First-principles data

rhombohedral AgNO₃ (R3c, rhombohedral), Cd replacing Ag (Cd_Ag), 25% Cd substitution; r2SCAN meta-GGA (remark: doubtful); net μ_spin per cell: 0.370 μ_B; largest local spin magnetic moment μ_spin: 0.091 μ_B
orthorhombic Pt(CN)₂ (Amm2, orthorhombic); r2SCAN meta-GGA; crystal density: 4.56 g cm⁻³; E_coh: 5.90 eV atom⁻¹
HfNiB (Pnma); r2SCAN meta-GGA; crystal density: 11.57 g cm⁻³; formation energy with respect to competing phases: 151 meV per atom; E_coh: 6.37 eV atom⁻¹; density of states at the Fermi level: 0.82 per eV per atom
alpha-GeTe (R3m); DFT (PBEsol); compression modulus: 44 GPa; vs experimental value: bulk modulus = 35 GPa (synchrotron powder XRD in a diamond anvil cell)
tetragonal TaRhCoAl (P4mm, tetragonal); MACE-MPA-0 (machine-learned potential); average volume per atom: 13.9 Å³ per atom
Y2C2S (C2/m); r2SCAN meta-GGA; formation enthalpy: -1.22 eV atom⁻¹
orthorhombic Ba₂Co₂O₅ (Pmn2₁, orthorhombic); r2SCAN+U; net magnetization: 0.00 μB per atom
hcp Tl, at 0.5 GPa; DFT (PBEsol); θ_D^el: 82.17 K; vs experimental value: Tl (P63/mmc) at ambient pressure: Debye temperature = 78.5 K (low-temperature value)
hexagonal Sb₂Te; r2SCAN+rVV10; average volume per atom: 31.8 Å³ per atom
cubic TiSb (P2₁3, cubic); DFT (PBEsol); net magnetization: 0.00 μB per atom
α-Ti (P6₃/mmc, hexagonal); r2SCAN meta-GGA; directionally averaged resistivity–mean free path product: 12.02 10⁻¹⁶ Ω m²; resistivity–mean free path product in the basal plane: 13.01 10⁻¹⁶ Ω m²; c-axis resistivity scaling figure of merit (ρ_0λ): 10.42 10⁻¹⁶ Ω m²; ν_VRH: 0.305; isotropic aggregate V_P: 6.401 km/s; transverse elastic wave velocity in the polycrystal: 3.392 km/s; vs experimental value: Poisson's ratio = 0.34 (>99% pure), longitudinal speed of sound = 6260 m/s, or 6.26 km/s (293 K), transverse speed of sound = 3.12 km/s (commercially pure)
orthorhombic Mg₂NI (Pna2₁, orthorhombic); r2SCAN meta-GGA; crystal density: 3.64 g cm⁻³; E_coh: 3.28 eV atom⁻¹
tetragonal Cs₂CrF₅ (P4/mmm, tetragonal); HSE06 hybrid DFT; formation enthalpy: -3.04 eV atom⁻¹
trigonal BaGaGeH (P3m1, trigonal); DFT (PBEsol); compression modulus: 50 GPa
CsVBr3 (P63/mmc); r2SCAN+U; formation enthalpy: -1.61 eV atom⁻¹
NaNCO (R3m), -0.75% biaxial strain in the (0001) plane; r2SCAN meta-GGA; electron effective mass m*: 0.62 m₀
tetragonal Th₂Pd₂Bi (P4/mbm, tetragonal); r2SCAN+rVV10; net magnetization: 0.00 μB per atom
monoclinic La₄Y₂B₂N₇ (C2/m, monoclinic); r2SCAN+rVV10; formation enthalpy: -1.61 eV atom⁻¹
hexagonal ordered Rb₀.₅Na₀.₅GaAs (P6̄m2, hexagonal); r2SCAN meta-GGA; average volume per atom: 24.4 Å³ per atom
Cd2Al2Te5 (C2); HSE06 hybrid DFT; calculated min. direct gap: 2.28 eV
PdGeS3 (Pmma), temperature: 300, bands: hse06, carriers: holes, doping: 19; derived from HSE06 and from r2SCAN's bands fitted to HSE06's (with spin-orbit coupling); calculated band gap in the presence of spin-orbit coupling: 2.46 eV
GaAs–GaP alloy (30% GaP) doped with Mg to 10^19.24 cm⁻³, grown at 1000 °C, anion share 0.8 and a hydrogen partial pressure of 10^−2 bar, with a post-growth anneal at 500 °C; HSE (33% exact exchange) defect energies in mass action; log10 of the free hole concentration p in cm⁻³: 19.19; dopant chemical potential relative to saturation: 0.0178 eV
trigonal Li₂PtO₆H₆ (P3̄1m, trigonal); r2SCAN+rVV10; net magnetization: 0.00 μB per atom
tetragonal Y₂Rh (I4/mcm, tetragonal); r2SCAN meta-GGA; crystal density: 6.31 g cm⁻³; formation energy with respect to competing phases: 59 meV per atom; E_coh: 5.17 eV atom⁻¹; density of states at the Fermi level: 1.03 per eV per atom
CsCl-type CsBr, (110) surface plane, slab thickness = 15.0 Å; SCAN (remark: doubtful: it includes the strain energy of another functional's geometry); surface energy: 0.17 J/m2
cubic LuPd₂Sn (Fm3̄m, cubic); rev-vdW-DF2; average volume per atom: 19.0 Å³ per atom; vs experimental value: volume = 18.34 Å³/atom (diffraction)
GdOs2B2 (Fddd); DFT (PBE); net magnetization: 1.39 μB per atom
CrVO3 (R-3), double counting: following, kelvin: 600; PBEsol+DMFT at 600 K, paramagnetic; charge gap of the paramagnetic DMFT solution: 0.7 eV; largest screened local moment along one axis from paramagnetic DMFT: 2.9 μ_B
orthorhombic BaRh₂ (Imma, orthorhombic); r2SCAN meta-GGA; crystal density: 8.52 g cm⁻³; formation energy with respect to competing phases: 218 meV per atom; E_coh: 4.24 eV atom⁻¹; density of states at the Fermi level: 1.01 per eV per atom
cubic CoFe₂O₄ (Fd3̄m, cubic); DFT (PBE); average volume per atom: 9.6 Å³ per atom
elpasolite Cs₂NaScF₆ (Fm3̄m, cubic); DFT (PBEsol) (remark: without LO-TO splitting); highest phonon wavenumber at q = 0 (without LO–TO splitting): 481 cm-1
C54-TiSi₂, under biaxial strain of +1% in the (001) plane; DFT (PBEsol); unit-cell edge length a: 4.809 Å; unit-cell parameter b: 8.264 Å; c: 8.476 Å; crystal density: 4.103 g cm⁻³; ⟨d_NN⟩: 2.526 Å; minimum first-shell distance around Si: 2.520 Å; vs experimental value: TiSi2 (Fddd): a = 4.8, b = 8.27, c = 8.55 Å (quoted from Rosenkranz and Frommeyer, on the paper's own axes); unstrained TiSi2 (orthorhombic, Fddd): density = 4.13 g/cm³ (X-ray density)